Compound  Symmetry  Case  Theory  Result  experiment
ScCuCs2Cl6  Fm-3m, No. 225  -  r2SCAN+rVV10  average volume per atom 25.7 Å³/atom  -
gamma-CuBr  F-43m  at 1.5 GPa  B3LYP  theoretical band gap E_g 1.92 eV  CuBr (zinc blende, F-43m) at ambient pressure: band gap = 3.05 eV (298 K)
bismuth orthoborate (BiBO3)  R-3c, No. 167  -  optB86b-vdW  average volume per atom 13.1 Å³/atom  BiBO3 (P21/c): volume = 13.07 Å³/atom (diffraction)
ScSiB  P63/mmc, No. 194  no spin  DFT (r2SCAN)  theoretical band gap E_g 0.00 eV  -
Bi3K4  Cmcm, No. 63  -  DFT (r2SCAN)  theoretical band gap E_g 0.00 eV  -
HfBa2OF6  C2/c, No. 15  -  DFT (r2SCAN)  average volume per atom 15.1 Å³/atom  -
rock-salt zirconium carbide  -  +3.38% shear strain between [110] and [001]  DFT-PBE  N(E) within ~0.2 eV of E_F 0.152 states/eV per atom; average Fermi velocity 5.396 10⁵ m/s; unscreened plasma energy averaged over polarisation directions 3.193 eV; orientationally averaged ρλ figure of merit 31.65 10⁻¹⁶ Ω m²  -
BeMoO4  P63  -  DFT (r2SCAN)  mass density 2.38 g/cc; E_compound − E_competing phases 11 meV per atom; cohesive energy 5.83 eV per atom  -
Ga4V  Im-3m, No. 229  -  DFT (r2SCAN)  mass density 5.77 g/cc; cohesive energy 3.30 eV per atom; DOS at E_F 0.34 per eV per atom  -
Bi2Mg2Yb  P-3m1, No. 164  +1.2% biaxial strain in the (0001) plane  SevenNet-0 (machine-learned potential)  strain energy per atom 0.974 meV per atom; mean in-plane stress σ_∥ (positive = tensile) 0.415 GPa  -
Os2PbO6  P-1, No. 2  -  DFT (r2SCAN)  average volume per atom 12.2 Å³/atom  -
V2TiC3  P63/mmc, No. 194  -  DFT (r2SCAN)  B_0 297 GPa  -
Mn4CdO5  R-3m, No. 166  -  r2SCAN+U  maximum local moment m_max 4.26 μB; μ_0M_s 0.00 T; energy of the lowest non-ferromagnetic order relative to the ferromagnetic state -57 meV per magnetic atom  -
Ti2H3  P-4m2  -  DFT-PBEsol  ρ(300 K) 32.8 micro-ohm cm  -
wurtzite aluminum nitride  P63mc, No. 186  at 10 GPa  PBE0  theoretical minimum vertical band gap 6.706 eV  AlN (P63mc) at ambient pressure: band gap = 6.0 eV (direct)
NiRhF8  P-1  -  r2SCAN+U  mass density 4.26 g/cc; E_compound − E_competing phases 94 meV per atom  -
CrLi2F6  P42/mnm, No. 136  -  DFT (r2SCAN)  mass density 3.26 g/cc; E_compound − E_competing phases -50 meV per atom; cohesive energy 4.32 eV per atom  -
silica (SiO2)  Fd-3m, No. 227  -  DFT (r2SCAN)  mass density 1.97 g/cc; E_compound − E_competing phases 25 meV per atom; cohesive energy 6.45 eV per atom  density = 2.2 g/cm³ (β-cristobalite, high-temperature form); SiO2 (quartz, P3121): cohesive energy = 446 kcal/mol (298 K)
Sn2CuNi  P63/mmc, No. 194  -  DFT (r2SCAN)  average volume per atom 18.4 Å³/atom  -
CdSr2TeO6  P21/c, No. 14  -  DFT (r2SCAN)  mass density 6.16 g/cc; E_compound − E_competing phases -31 meV per atom; cohesive energy 4.57 eV per atom  -
AgSc3N  Pm-3m, No. 221  -  DFT (LDA)  heat of formation -1.09 eV per atom  -
Na5As2H  R3m, No. 160  -  DFT-PBEsol  magnetic moment 0.00 μB/atom  -
indium oxyhydroxide (InO(OH))  Pmn21, No. 31  -  hybrid DFT (HSE06)  theoretical direct band gap 3.53 eV  optical gap = 3.7 eV (at an unstated temperature, by diffuse reflectance, on a powder)
SnBaLi6O6  R-3m, No. 166  -  DFT-PBE  heat of formation -1.96 eV per atom  -
Ga2Zr  Cmmm, No. 65  -  DFT (r2SCAN)  mass density 7.21 g/cc; cohesive energy 4.41 eV per atom; DOS at E_F 0.31 per eV per atom  -
L1₁-ordered CuPt  -  +4.5% uniaxial strain along [0001]  DFT (LDA)  average Fermi velocity 8.378 10⁵ m/s; unscreened plasma energy averaged over polarisation directions 7.433 eV; Drude plasma frequency for light polarized in the basal plane 8.130 eV; c-axis Drude plasma frequency 5.793 eV; orientationally averaged ρλ figure of merit 7.791 10⁻¹⁶ Ω m²; basal-plane ρλ 6.752 10⁻¹⁶ Ω m²  -
rubidium hydrosulfide (RbSH)  P4/nmm, No. 129  -  DFT (r2SCAN)  electronic contribution to the dielectric constant from r2SCAN 3.03  -
Pt2Ga3  P-3m1  +1.5% biaxial strain in the (0001) plane  DFT-PBEsol  ε_⊥ (normal to the (0001) plane) -1.454 %  -
MnFeP2S6  C2  sheet, 1 layer  rev-vdW-DF2  cleavage energy 0.32 J m⁻²  -
PbMg4CaGe2  P4/mmm, No. 123  -  DFT (r2SCAN)  mass density 4.26 g/cc; E_compound − E_competing phases 104 meV per atom; cohesive energy 2.77 eV per atom; DOS at E_F 0.15 per eV per atom  -
VO(OH)2  C2/c  -  r2SCAN+rVV10  theoretical band gap E_g 1.27 eV  -
K3NbWO7  Cmc21  -  DFT (r2SCAN)  magnetic moment 0.00 μB/atom  -